DFT results

mBEEF predicts that DyAl3 in Pm-3m has a volume of 18.9 Å³/atom.
r2SCAN+rVV10 predicts that TlLa$_{6}$Te$_{8}$ in Fm$\bar{3}$m has a volume of 35.9 Å³/atom.
OFR2 predicts that hexagonal Laves phase ZrAl$_{2}$ has a volume of 17.4 Å³/atom.
r²SCAN gives Pd5Pt2Zn2 in Cc a volume of 14.7 Å³/atom.
r²SCAN gives LiSbP4O12 in #15 a volume of 12.6 Å³/atom.
GGA-PBEsol gives Sn$_{2}$Zn$_{5}$S$_{7}$ in R3m a volume of 21.8 Å³/atom.
r²SCAN gives Mg$_{9}$Si$_{5}$ in P6$_{3}$/m a volume of 19.4 Å³/atom.
r²SCAN gives Ba$_{2}$Ir$_{5}$B$_{4}$ in Fmmm a volume of 15.2 Å³/atom.
r²SCAN gives NiPd$_{6}$Pt$_{2}$ in C2/m a volume of 14.7 Å³/atom.
r²SCAN gives Ag$_{3}$ZnAl$_{4}$ in Immm a volume of 17.1 Å³/atom.
r²SCAN gives moëloite (Pb$_{6}$Sb$_{6}$S$_{17}$) a volume of 25.4 Å³/atom. Measurements on Pb6Sb6S17 (P21212) find a volume of 24.61 Å³/atom (diffraction).
HSE predicts that Mg$_{2}$Cd$_{3}$SeTe$_{4}$ in R3m ((10$\bar{1}$0) biaxial strain, ε = +2.4%) has a volume of 34.1 Å³/atom.
r²SCAN predicts that UCo2 in Fd-3m has a volume of 13.6 Å³/atom. In experiments on it, the volume is 14.16 Å³/atom (diffraction).
GGA-PBEsol predicts that Zr$_{3}$Co$_{4}$Si$_{4}$ in Immm has a volume of 13.8 Å³/atom.
GAM predicts that RuAl$_{2}$ in I4/mmm has a volume of 13.7 Å³/atom.
r2SCAN+rVV10 gives PaSn$_{2}$Se$_{4}$ in Pbam a volume of 30.8 Å³/atom.
r2SCAN+rVV10 predicts that HgIn2Se2Br3 in P-1 has a volume of 32.0 Å³/atom.
r²SCAN gives barium monoferrite (BaFe2S4) in I4/m a volume of 23.0 Å³/atom.
r²SCAN gives Ca$_{4}$In$_{3}$Si in Pmm2 a volume of 29.1 Å³/atom.
r²SCAN predicts that Zr3GaAl3 in C2/m has a volume of 19.1 Å³/atom.
r²SCAN predicts that CaIrBO$_{5}$ in P$\bar{1}$ has a volume of 10.4 Å³/atom.
r²SCAN gives NaLiZnH$_{4}$ in Cmcm a volume of 11.4 Å³/atom.
AM05 predicts that Ge$_{2}$Sn$_{2}$STe$_{3}$ in Pmmm has a volume of 26.8 Å³/atom.
SCAN+rVV10 predicts that CaSn3Se4 in Pm-3m has a volume of 26.7 Å³/atom.